Simulation summary

Formula; Symmetry; System; Method; Remark; Result; experimental value
Fm-3m Al(100) on P63/mmc MnAs(10-10); -; -; r²SCAN+rVV10; -; "separation work 1.40 J/m²; d_min (film–substrate) 2.44 Å; contact potential difference (CPD) -0.574 eV"; -
copper(II) sulfide; C2/c, no. 15; -; r2SCAN meta-GGA; -; volume per atom 16 Å³ per atom; CuS (P63/mmc): volume 17.01 Å³/atom (diffraction)
Hf6Pt7Al16; Fm-3m, no. 225; -; r2SCAN meta-GGA; without LO-TO splitting; highest optical phonon frequency at Γ 413 cm^-1; -
Y8PdIn7O24; P-1; -; r²SCANh; -; "computed band-gap energy (incl. SOC) 2.20 eV; mass per unit volume 6.53 g cm⁻³; signed distance to the hull of all other phases (positive above) 56 meV/atom"; -
AuCoF6; -; sheet; HSEsol; -; valence band maximum below the vacuum level 10.2 eV; -
Ga27As26N; P1, no. 1; native N interstitial (N_i), in the growth that favours it most; r²SCAN with HSE06 band edges; -; "energy of formation for net charge +1 with the electron chemical potential at the VBM 2.65 eV; energy of formation for net charge 0 with the electron chemical potential at the VBM 2.81 eV; energy of formation for net charge -1 with the electron chemical potential at the VBM 3.57 eV"; -
P63mc ZnO(11-20) on Cm InGa3N4(010) [wurtzite (11-20)]; -; -; r²SCAN+rVV10 with HSE06 band edges; -; "valence band discontinuity ΔEv (positive if higher in the film) -0.922 eV; conduction band discontinuity ΔEc (positive if higher in the film) -0.588 eV"; -
SnSe2/PtTe2 heterobilayer; -; -; r²SCAN+rVV10 with HSE06 band edges; "unreliable, as it has next to no gap; this method failed a lab check: barrier for holes"; valence band discontinuity ΔEv (positive if higher in the bottom layer) 1.56 eV; -
Ba2Nb15O32; R-3, no. 148; -; HSE06 hybrid DFT; -; computed direct band gap 0.11 eV; -
HfZr2N2(2 0 1) surface; C2/m, no. 12; -; r2SCAN meta-GGA; -; surface energy 2.0 J/m²; -
EuHgPb; P63mc; -; r2SCAN meta-GGA; -; "electric field gradient Vzz at Eu 1.12 ×10²¹ V/m²; quadrupole asymmetry parameter for europium 0.15; Eu quadrupolar coupling constant CQ (absolute value) 24.6 MHz; highest Eu NQR frequency 7.34 MHz; electric field gradient Vzz at Pb 5.39 ×10²¹ V/m²; quadrupole asymmetry parameter for lead 0.13"; -
Ti4RhGa3; P4/mmm, no. 123; -; r2SCAN meta-GGA; -; "450 nm reflectance 49 %; 550 nm reflectance 55 %; 633 nm reflectance 59 %; 650 nm reflectance 59 %"; -
Sr2Pt3LiSb4; P-4m2, no. 115; -; mBEEF; -; DOS within ~0.2 eV of EF 0.341 states/eV per atom; -
Sn7C; P-43m; +3% shear strain between [001] and [110]; DFT (PBEsol); -; wavenumber of the lowest-lying optical phonon at the Brillouin zone centre (negative if imaginary) 34.62 cm^-1; -
FeMo2S4; C2/c, no. 15; -; r2SCAN meta-GGA; -; bulk modulus B0 101 GPa; -
C22H22N2O6; P-1, no. 2; -; r²SCAN+rVV10; -; "electric field gradient Vzz at N -7.07 ×10²¹ V/m²; quadrupole asymmetry parameter for nitrogen 0.35; N quadrupolar coupling constant CQ (absolute value) 3.49 MHz; highest N NQR frequency 2.92 MHz"; -
Rb3VO(CO3)(O2)2; Cm; -; r2SCAN meta-GGA; -; ε(0) 6; -
GaAs(110) covered by YIn; -; -; r2SCAN meta-GGA; -; areal energy density of the interface -0.73 J/m²; -
TaVN; P3m1, no. 156; -; PET-OMat-S (machine-learned potential); without LO-TO splitting; highest optical phonon frequency at Γ 557 cm^-1; -
glassy Ta-Al-O (cation ratio Ta:Al = 84:16); -; -; r²SCAN+rVV10; a learned potential made the glass; "specific heat capacity in the harmonic approximation at 500 K 0.375 kJ/(kg K); specific heat capacity in the harmonic approximation at 600 K 0.389 kJ/(kg K)"; -
Ba3AgO; C2/m, no. 12; -; r²SCAN+rVV10; -; "electric field gradient Vzz at Ag 9.77 ×10²¹ V/m²; quadrupole asymmetry parameter for silver 0.04; electric field gradient Vzz at O 2.33 ×10²¹ V/m²; quadrupole asymmetry parameter for oxygen 0.19; O quadrupolar coupling constant CQ (absolute value) 1.44 MHz; highest O NQR frequency 0.429 MHz"; -
Mg3PtAg2; P4/mmm, no. 123; -; r2SCAN meta-GGA; -; "450 nm reflectance 74 %; 550 nm reflectance 70 %; 633 nm reflectance 77 %; 650 nm reflectance 79 %"; -
Dion–Jacobson phase CsSr2Nb3O10; -; -; HSE06 hybrid DFT; -; "computed direct band gap 3.35 eV; computed band-gap energy (incl. SOC) 2.89 eV"; -
In3AsS3; Cm; +3% uniaxial strain along [001]; RS-DDH; -; computed minimum direct energy gap 1.196 eV; -
Ni4GeSi; P4/mmm; -; PBEsol+DMFT; -; "largest long-lived d-shell local moment in the paramagnetic state 0.031 μB; max. instantaneous d moment 0.987 μB; quasiparticle mass enhancement 1.222"; -
A-type yttrium oxide; -; -; TM; -; computed minimum direct energy gap 4.436 eV; Y2O3 (cubic, Ia-3): band gap 5.6 eV
AmTe2O5Br; I4/mmm, no. 139; -; r²SCAN+rVV10; -; magnetic moment 0.0 Bohr magnetons per atom; -
wurtzite-stannite copper zinc germanium sulfide; -; -; r2SCAN meta-GGA; signs depend on the cell's orientation; "piezoelectric strain tensor component d15 -1.4 pC/N; piezoelectric strain tensor component d24 -1.1 pC/N; piezoelectric strain tensor component d31 -0.5 pC/N; piezoelectric strain tensor component d32 -1.2 pC/N; piezoelectric strain tensor component d33 1.4 pC/N"; -
AgNbO3/LaGaO3 heterojunction, coherently strained to (001)-oriented AgNbO3; -; -; a dielectric-dependent hybrid + spin-orbit coupling; -; "valence band discontinuity ΔEv (positive if higher in the first layer) 0.867 eV; computed band gap Eg of the first layer 2.263 eV; computed band gap Eg of the second layer 5.689 eV"; -
Lu3Pd2Ga9; Immm, no. 71; -; r2SCAN meta-GGA; -; volume per atom 17 Å³ per atom; -
Sr2CePuO6; P21/c, no. 14; -; r²SCAN+U; -; "Ce magnetic moment 0.04 μB; Pu magnetic moment 3.55 μB"; -
Fe2In2S5; P2/c, no. 13; -; HSE06 hybrid DFT; -; computed band-gap energy 1.7 eV; -